{"compound": "Rb3AsSe4", "space_group": "I-43m", "method": "PET-OMAD-S (machine-learned potential)", "formation energy [eV per atom]": -0.76}
{"compound": "monoclinic C10H10F6IN2P", "space_group": "C2/m", "method": "DFT-LDA", "remark": "doubtful: it includes the strain energy of another functional's geometry", "formation energy [eV per atom]": -0.78}
{"compound": "W3MoSe4Te4", "space_group": "Cm", "method": "r2SCAN+D3(BJ)", "formation energy [eV per atom]": -0.38}
{"compound": "monoclinic Ba3 Ca1 Np2 O9", "space_group": "C2/m", "method": "DFT (r2SCAN)", "formation energy [eV per atom]": -3.31}
{"compound": "monoclinic Ga1 Li4 S6 Sb1 Se2 Zn2", "space_group": "C2", "method": "DFT (r2SCAN)", "formation energy [eV per atom]": -0.99}
{"compound": "hexagonal Ga2 Y1", "space_group": "P6/mmm", "observed": "formation enthalpy = -204.3 kJ/mol (powder, high-temperature direct synthesis calorimetry)", "method": "BLYP", "formation energy [eV per atom]": -0.58}
{"compound": "rhombohedral As1 S3 Te3 Y8", "space_group": "R-3m", "method": "r2SCAN+rVV10", "formation energy [eV per atom]": -1.78}
{"compound": "orthorhombic Ag2 Ba1 Sb1 Zn1", "space_group": "Imm2", "method": "rev-vdW-DF2", "remark": "doubtful: it includes the strain energy of another functional's geometry", "formation energy [eV per atom]": -0.35}
{"compound": "monoclinic Ba1 Bi1 Rh1", "space_group": "C2/m", "method": "DFT (r2SCAN)", "formation energy [eV per atom]": -0.69}
{"compound": "cubic Ac1 O12 Pa3 Rb4", "space_group": "Im-3m", "method": "DFT (r2SCAN)", "formation energy [eV per atom]": -3.02}
{"compound": "cubic Ru1 Ta3", "space_group": "Fm-3m", "method": "DFT (r2SCAN)", "formation energy [eV per atom]": -0.24}
{"compound": "KSc3As2Te2", "space_group": "R-3m", "method": "DFT (r2SCAN)", "formation energy [eV per atom]": -1.49}
{"compound": "tetragonal Er1 Ge1 Ti1", "space_group": "P4/nmm", "method": "DFT (r2SCAN)", "formation energy [eV per atom]": -0.81}
{"compound": "Ag2ZnGeS3Te", "space_group": "Cm", "method": "r2SCAN+SOC", "formation energy [eV per atom]": -0.38}
{"compound": "B2 TiRu", "space_group": "Pm-3m", "observed": "formation enthalpy = -154 kJ/mol (by calorimetry)", "method": "MS2", "formation energy [eV per atom]": -0.83}
{"compound": "monoclinic Au1 Br3 I1 K1 Rb1", "space_group": "Pm", "method": "revTPSS", "remark": "doubtful: it includes the strain energy of another functional's geometry", "formation energy [eV per atom]": -1.10}
{"compound": "trigonal Ca2 Ru1 Zn6", "space_group": "P-3m1", "method": "DFT (r2SCAN)", "formation energy [eV per atom]": -0.22}
{"compound": "triclinic Fe1 K4 Te3", "space_group": "P1", "method": "hybrid DFT (HSE06)", "formation energy [eV per atom]": -0.98}
{"compound": "NaGaCr2O4", "space_group": "P-3m1", "method": "r2SCAN+U", "formation energy [eV per atom]": -2.05}
{"compound": "orthorhombic Ag1 Au1 Nb1", "space_group": "Cmme", "method": "optB88-vdW", "remark": "doubtful: it includes the strain energy of another functional's geometry", "formation energy [eV per atom]": -0.10}
{"compound": "monoclinic Fe3 Nb2 Pt4", "space_group": "C2/m", "method": "DFT (r2SCAN)", "formation energy [eV per atom]": -0.45}
{"compound": "hexagonal B4 Fe1 Re3", "space_group": "P-6m2", "method": "DFT (r2SCAN)", "formation energy [eV per atom]": -0.21}
{"compound": "orthorhombic Al3 Zn13", "space_group": "Amm2", "method": "DFT (r2SCAN)", "formation energy [eV per atom]": 0.05}
{"compound": "tetragonal H6 Mg2 Sr1", "space_group": "P4/mmm", "method": "DFT (r2SCAN)", "formation energy [eV per atom]": -0.41}
{"compound": "Zn2In2GaGe", "space_group": "P-1", "system": "P-1 order with 33% unlike pairs", "method": "DFT (PBEsol)", "formation energy [eV per atom]": 0.07}
{"compound": "cubic C1 In1 Lu3", "space_group": "Pm-3m", "method": "DFT (PBEsol)", "formation energy [eV per atom]": -0.59}
{"compound": "TaTi2SiC4", "space_group": "P3m1", "method": "DFT (r2SCAN)", "formation energy [eV per atom]": -0.24}
{"compound": "tetragonal Al4 Ni3 Ru1", "space_group": "P4/mmm", "method": "DFT (r2SCAN)", "formation energy [eV per atom]": -0.69}
{"compound": "trigonal Al1 Ga2 N3", "space_group": "P31m", "method": "PET-OMat-S (machine-learned potential)", "formation energy [eV per atom]": -0.83}
{"compound": "hexagonal Ca1 Ni3 Sn2", "space_group": "P63/mmc", "method": "DFT (r2SCAN)", "formation energy [eV per atom]": -0.31}
{"compound": "tetragonal Al2 Sn1 Y2", "space_group": "P4/mbm", "method": "DFT (r2SCAN)", "formation energy [eV per atom]": -0.58}
{"compound": "VCo2Ni", "space_group": "R-3m", "method": "DFT (r2SCAN)", "formation energy [eV per atom]": -0.11}